First-principles data

[r2SCAN+U] Cu2Fe3V(PO4)6 (P1): P–O nearest-neighbor distance = 1.50 Å, V–O nearest-neighbor distance = 1.79 Å, Fe–O nearest-neighbor distance = 1.90 Å, Cu–O nearest-neighbor distance = 2.00 Å
[DFT (r2SCAN)] Sr2ScSnO6 (Fm-3m): Vzz(Sr) = 0.00 ×10²¹ V/m², Vzz(Sc) = 0.00 ×10²¹ V/m², Vzz(Sn) = 0.00 ×10²¹ V/m², Vzz(O) = 1.25 ×10²¹ V/m², (Vxx − Vyy)/Vzz at the O site = 0.00, modulus of the oxygen nuclear quadrupole coupling e²Qq/h = 0.773 MHz
[r2SCAN+D3(BJ)] C4H10O (P1): mean atomic volume = 7.2 Å^3/atom; vs measured: volume = 7.99 Å³/atom (110 K, diffraction)
[r2SCAN+rVV10] C10H9NO (P2_1): E_hull = 208 meV/atom, crystal binding energy relative to isolated atoms = 5.11 eV per atom, D_calc = 1.37 g/cm3
[hybrid DFT (HSE06)] SiTaOx glass (Si:Ta = 92:8) (remark: a learned potential made the glass): calculated gap with tail states = 6.054 eV
[DFT (r2SCAN)] Ag2P2O7 (C2/c): Weiss constant θ = -238 K
[DFT (r2SCAN)] Pd/CdZnTe2(110) contact: areal energy density of the interface = -0.17 J m⁻²
[r2SCAN with HSE06 band edges] Bi2TeO6 (P21/c), Cl on O's site, site 4e at 0.26 0.78 0.1, in equilibrium with the phases into which the crystal would decompose: formation energy for EF in the middle of the band gap = 2.37 eV